When rhombohedral Tl2InUI6 (thallium indium uranium iodide) (space group R3) is calculated with r²SCAN+U, the theoretical least direct gap is 2.24 eV and the theoretical band gap with spin-orbit coupling is 1.82 eV.
We ran DFT-HSE06 on monoclinic Zn2P2S7 (space group C2) and found that its theoretical least direct gap is 3.53 eV and its theoretical band gap with spin-orbit coupling is 3.40 eV.
When rhombohedral Mg2GaSbO6 (space group R3) is calculated with DFT-HSE06, the theoretical least direct gap is 4.61 eV, the theoretical band gap with spin-orbit coupling is 4.46 eV and the theoretical least direct gap with spin-orbit coupling is 4.60 eV.
Experiment gives SiAs (C2/m) a band gap of 1.45 eV (powder, diffuse reflectance). When hexagonal silicon monoarsenide (SiAs) (space group P63/mmc) is calculated with DFT-HSE06, the theoretical least direct gap is 2.30 eV and the theoretical band gap with spin-orbit coupling is 0.94 eV.
We ran DFT-HSE06 on SrCa3GeSi (space group Pmn21) and found that its theoretical least direct gap is 0.82 eV, its theoretical band gap with spin-orbit coupling is 0.81 eV, its density is 2.91 g/cm³ and its energy above competing phases is 6 meV/atom.
When rhombohedral Pb4Bi2Te7 (lead bismuth telluride) (space group R-3m) is calculated with r²SCAN+rVV10, the theoretical least direct gap is 0.84 eV and the theoretical band gap with spin-orbit coupling is 0.00 eV.
We ran r²SCAN+rVV10 on C18H16Ge (space group C2/c) and found that its theoretical least direct gap is 3.73 eV.
When monoclinic SrBiO2F (space group P21/m) is calculated with DFT-HSE06, the theoretical least direct gap is 4.26 eV, the theoretical band gap with spin-orbit coupling is 3.62 eV and the theoretical least direct gap with spin-orbit coupling is 4.16 eV.
When triclinic YPSe2S2 (space group P-1) is calculated with r²SCAN+rVV10, the theoretical least direct gap is 2.13 eV.
When orthorhombic Pb4PoS3 (space group Amm2) is calculated with DFT-HSE06, the theoretical least direct gap is 0.78 eV and the theoretical band gap with spin-orbit coupling is 0.00 eV.
When HoOCl (space group P4/ncc) is calculated with DFT-HSE06 (remark: 4f levels left out), the theoretical least direct gap is 6.25 eV.
We ran DFT-HSE06 on orthorhombic InGaAsP (space group I212121) and found that its theoretical least direct gap is 1.33 eV.
We ran HSE06+D3 on In2SiTe (space group I-42d) and found that its theoretical least direct gap is 1.27 eV, its density is 5.24 g/cm³ and its energy above competing phases is 121 meV/atom.
We ran DFT-r2SCAN on monoclinic AgNpO4 (silver neptunium oxide) (space group P21/c) and found that its theoretical least direct gap is 0.55 eV and its theoretical band gap with spin-orbit coupling is 0.36 eV.
When K3Na3MnBr8 (space group R-3m) is calculated with DFT-HSE06, the theoretical least direct gap is 4.79 eV.
When tetragonal diarsenic pentoxide (As2O5) (space group P41212) is calculated with DFT-HSE06, the theoretical least direct gap is 3.79 eV.